DFT results

Formula	Symmetry	measured	Method	Remark	Volume [A^3/atom]
C6H9F6NdO9	No. 2	volume 11.08 Å³/atom (293 K, diffraction)	r2SCAN+rVV10	-	10.2
Sc2Pd4ZnIn	C2	-	PBEsol	-	16.3
Ni2 Pd2 Sn3	No. 38	-	vdW-DF2	doubtful: it relaxed to a cell whose proportions differ from the given one's by over 8%	21.0
lanthanum iodide	No. 63	-	HSE06+D3(BJ)	-	36.5
Cl4 Cu1 Hg1 Rb1	No. 11	-	r2SCAN+rVV10	-	25.1
Sr4Sb2O	I4mm	-	r2SCAN	-	30.7
Ba2 Ca5 Sr4	No. 12	-	r2SCAN	-	53.7
Ba4Pd4Te3Se	Imm2	-	r2SCAN	-	28.5